DFT results

ScZr4N4 (space group I4/m); G0W0@r²SCAN; G0W0 electron lifetime at 2 eV 6.7 fs; λ_IMFP of electrons at an energy of 2 eV (G0W0) 3.05 nm; λ_IMFP of electrons at an energy of 5 eV (G0W0) 0.5 nm; τh at 2 eV (G₀W₀) 5.1 fs; hole IMFP at 2 eV (G0W0) 1.6 nm
LaTaN2O (space group Pmc21), (010) surface, 11.3 Å film; DFT (PBEsol); surface ionization energy 4.96 eV
stack with a mixed oxide of lithium (50%) and scandium (50%) between amorphous SiO2 and amorphous HfO2; DFT (r2SCAN) (remark: a learned potential made the glass); Vth change -0.654 V; thickness increment Δt 1.52 Å; formation energy E_f per cation (crystalline oxide reference) -0.225 eV
trigonal Zr3C2Br2 (space group P-3m1); DFT (r2SCAN); net magnetic moment μ 0.00 μB/atom
FeRhP6 (space group C2/m); DFT (r2SCAN); minimum Fe–P interatomic distance 2.24 Å; P–P nearest-neighbor distance 2.24 Å; minimum Rh–P interatomic distance 2.33 Å
orthorhombic Pb3MnLa5 (space group Pbcm); DFT (r2SCAN); PDOS(EF) of lanthanum 5d orbitals per eV per atom of La 0.67; PDOS(EF) of lanthanum 4f orbitals per eV per atom of La 0.074; PDOS(EF) of manganese 3d orbitals per eV per atom of Mn 0.50; PDOS(EF) of lead 6s orbitals per eV per atom of Pb 0.009; PDOS(EF) of lead 6p orbitals per eV per atom of Pb 0.15
Pd3As (space group I-4); DFT (r2SCAN); shear modulus G 24 GPa; E 69 GPa
tetragonal SnRhIrSc3 (space group I4/mmm); optB88-vdW; density of states within about 0.4 eV of the Fermi energy 0.536 states/eV per atom
M'-type TaTbO4, electrons; r²SCAN + spin-orbit coupling; thermoelectric power at 900 K and a carrier density of 1e+18 cm⁻³ -770 μV K⁻¹; thermoelectric power at 900 K and a carrier density of 1e+19 cm⁻³ -571 μV K⁻¹; thermoelectric power at 900 K and a carrier density of 1e+20 cm⁻³ -374 μV K⁻¹; thermoelectric power at 900 K and a carrier density of 1e+21 cm⁻³ -184 μV K⁻¹
hexagonal Ti3ScN4 (space group P63/mmc), on the lattice of YTi3N4; MACE-MPA-0 (machine-learned potential); polycrystalline shear modulus in the Voigt-Reuss-Hill approximation 128.5 GPa; E_Hill 310.9 GPa; elastic tensor component C11 365.1 GPa; elastic tensor component C12 90.84 GPa; elastic tensor component C13 79.93 GPa; elastic tensor component C33 378.7 GPa
alpha-SnSe, +0.75% uniaxial strain along [001]; r²SCANh; calculated Eg (direct) 1.571 eV [experiment: unstrained SnSe (orthorhombic (GeS-type, Pnma)): smallest direct gap 1.07 eV (single crystal, 20 K, photoreflectance)]
orthorhombic SnPb2BaS4 (space group Imma); r²SCAN+rVV10; barycentre of the filled part of the Sn 5s band referenced to the valence band edge Ev -5.86 eV; electron occupation of the 5p subshell per tin atom 1.6; electron occupation of the 3p subshell per sulfur atom 4.9; barycentre of the filled part of the S 3p band referenced to the valence band edge Ev -2.71 eV
monoclinic HgLu2SiO6 (space group C2/c); r²SCAN+rVV10; calculated density 8.43 g/cm^3; E_compound − E_competing phases 68 meV/atom; cohesion energy 6.14 eV atom⁻¹
rhombohedral In3MnNa3Cl8 (space group R-3m); r²SCAN+U+rVV10 shifted to the HSE06 gap; refractive index in the long-wavelength limit 1.92; ε∞ 3.68; refractive index at 589 nm 2.00; birefringence Δn at long wavelengths 0.041; optical anisotropy Δn (589 nm) 0.022; Abbe number 14
Y4GeSe2S (space group P2/m); DFT (r2SCAN); worst-axis ρ0λ 25.0 ×10⁻¹⁶ Ω m²
AgIn2PSe2 (space group I-4m2), holes; HSE06 + spin-orbit coupling; thermoelectric power at room temperature and a carrier density of 1e+18 cm⁻³ 471 μV K⁻¹; thermoelectric power at room temperature and a carrier density of 1e+19 cm⁻³ 290 μV K⁻¹; thermoelectric power at room temperature and a carrier density of 1e+20 cm⁻³ 146 μV K⁻¹; thermoelectric power at room temperature and a carrier density of 1e+21 cm⁻³ 57 μV K⁻¹